Computed values

orthorhombic RbOH·H2O (space group Cmc21, No. 36), substitutional F impurity at the O site, site 4a at 0 0.16 0.49 / DD-RSH-CAM / (+1/-1) thermodynamic transition level above the valence band edge: 6.54 eV / (+1/-1) thermodynamic transition level below the conduction band edge: 2.64 eV
rhombohedral LiBiTe2 (space group R-3m, No. 166) / DFT-LDA / CBM effective mass: 0.15 m₀
rocksalt sodium bromide, +3.38% shear strain between [110] and [001] / r2SCANh / computed bandgap energy: 5.61 eV; vs experimental value: unstrained NaBr (Fm-3m): band gap 7.1 eV
orthorhombic Ba2NpS4 (space group Pbam, No. 55) / r2SCAN+rVV10 / saturation magnetic polarisation Js: 0.17 T
monoclinic BiTeO4 (space group Cc, No. 9) / DFT (PBEsol) / average volume per atom: 13.9 Å³/atom
orthorhombic Ba2ZnSnS5 (space group Cmc21, No. 36) / r2SCAN+rVV10 / specific heat at constant volume at 298 K: 0.338 J/g·K
monoclinic Hf9Ta7N24 (space group P2, No. 3) / r2SCAN meta-GGA / density: 10.90 g cm⁻³ / E_coh: 7.26 eV atom⁻¹
Rb2Li2SiO4 (space group P-1), Si on Li's site, site 2i at 0.43 0.19 0.44 / r2SCAN with HSE06 band edges (remark: further charges may be stable) / PL band width W(300 K) for electron capture by the +3 state: 0.79 eV
tetragonal NbFeRuZn (space group I-4m2, No. 119) / r2SCAN + SOC / ruthenium orbital moment m_orb for S ∥ a: -0.005 μB
hexagonal germania, -1% uniaxial strain along [0001] / HSE06 hybrid DFT / CBM effective mass: 0.42 m₀
monoclinic Rb2AuH3 (space group C2/c, No. 15) / r2SCAN shifted to the HSE06 gap / computed excess of the optical onset over the energy gap: 0.16 eV / direct absorption onset at α = 10 μm⁻¹: 3.04 eV / direct contribution to the absorption coefficient at 589 nm: 1.3 per μm / theoretical maximum power conversion efficiency of a 0.5 μm thick solar cell from direct absorption: 20.6 %
orthorhombic LaSnBi (space group Cmcm, No. 63) / r2SCAN+rVV10 / unscreened Drude plasma frequency ħω_p: 4.65 eV / smallest principal value of unscreened ħω_p: 1.85 eV / lowest plasmon energy ħω_pl: 13.19 eV / solar absorptivity of the opaque material: 42 % / visible transmittance T_vis at a film thickness of 10 nm: 31 % / hyperbolic window width: 0.00 eV
tetragonal Rb2RhF5 (space group P4/mmm, No. 123) / r2SCAN meta-GGA / computed min. direct gap: 0.92 eV
InAs(100) on cubic CdS(100), coincidence cell 2 / r2SCAN+rVV10 with HSE06 band edges (remark: this method missed its lab check) / conduction band offset ΔEc (positive if lower in CdS): -0.72 eV
Bi2VSe4 (space group C2/m) / r2SCAN+rVV10 / E_above_hull: 39 meV per atom / E_coh: 3.57 eV atom⁻¹ / density: 7.16 g cm⁻³ / SOC-corrected formation energy: -0.525 eV atom⁻¹
RuRh (space group P-6m2) / r2SCAN meta-GGA / hyperbolic window width: 0.00 eV / mean imaginary dielectric constant ε₂ due to interband transitions at wavelengths of 800 to 2500 nm: 87
Sn5W8O22 (space group P63/m) / r2SCAN+U / n(O 2p) per atom summed over filled states: 4.9 / oxygen 2p band centre (filled states only, valence band top at zero): -4.16 eV
orthorhombic Ag2CoF4 (space group Pbca, No. 61) / r2SCAN+U / mean Bader effective charge QB of Ag: 0.78 e / mean Bader effective charge QB of Co: 1.54 e / mean Bader effective charge QB of F: -0.77 e
rhombohedral MgAl2Se4 (space group R-3m, No. 166), Se-on-Al antisite defect / r2SCAN+rVV10 with HSE06 band edges (remark: further charges may be stable) / PL band width W(300 K) for electron capture by the 0 state: 0.42 eV
Co10MoWSi8 (space group I4/mmm) / r2SCAN meta-GGA (remark: doubtful) / average volume per atom: 10.9 Å³/atom
orthorhombic MoPt (space group Pmma, No. 51) / HSEsol / computed bandgap energy: 0.00 eV
rhombohedral Ba3AgBiO6 (space group R-3c, No. 167), at 300 K / r2SCAN meta-GGA / third-order force as a percentage of the second-order force for classical thermal displacements: 19 / % of heat-carrying phonon scattering from 4ph processes: 23 / percentage contribution of tunneling to thermal conductivity: 27
Amm2 BaTiO3(010) on Fddd Ag2SeO4(011) / r2SCAN+rVV10 / work of separation W_sep: 1.26 J m-2 / shortest nearest-neighbor distance across the interface: 2.30 Å / interface dipole: -0.04 eV
orthorhombic YAuGa4 (space group Cmcm, No. 63) / r2SCAN meta-GGA / electric field gradient Vzz at Y: 3.86 ×10²¹ V/m² / ηQ(Y): 0.34
1T-TiS2 (space group P-3m1), (0001) surface / r2SCAN+D4 / surface energy: 0.15 J m-2
4H-zinc sulphide (space group P63mc, No. 186), substitutional Ca impurity at the Zn site (site 2 of 2), 1 in 16 / AM05 / computed largest energy gap near the Fermi level: 2.101 eV / computed energy separation between the highest filled and lowest empty states: 2.101 eV; vs experimental value: undoped ZnS (4H, P63mc): band gap 3.85 eV
tetragonal Bi3O2S3 (space group I4/mmm, No. 139) / r2SCAN+rVV10 / pressure dependence ∂νi/∂P of the highest-frequency vibration: 6.3 cm-1/GPa / mode Grüneisen parameter of the highest-frequency phonon: 0.85 / minimum mode Grüneisen parameter γ_min (ω ≥ 50 cm-1): 0.5 / volumetric elastic modulus: 72 GPa
CsGaS2-mC64 (space group C2/c, No. 15) / r2SCAN meta-GGA / rigidity modulus: 16 GPa / tensile modulus: 41 GPa
monoclinic Ti2Nb2C3 (space group C2/m, No. 12) / r2SCAN meta-GGA / B0: 220 GPa
orthorhombic ordered SrMn2Sn0.5Si1.5 (space group Amm2, No. 38) / r2SCAN meta-GGA (remark: doubtful: it includes the strain energy of another functional's geometry) / ΔHf: -0.27 eV atom⁻¹
K2ReH9 (space group P-62m), at 300 K / r2SCAN meta-GGA / 50% quantile of the κL-weighted phonon frequency distribution: 31 cm^-1 / 90% quantile of the κL-weighted phonon frequency distribution: 66 cm^-1
Ba3Te2O9 (space group P63/mmc), As on Te's site / r2SCAN with HSE06 band edges (remark: further charges may be stable) / number of unpaired electrons per defect of charge 0: 1 / number of unpaired electrons per defect of charge -1: 0.00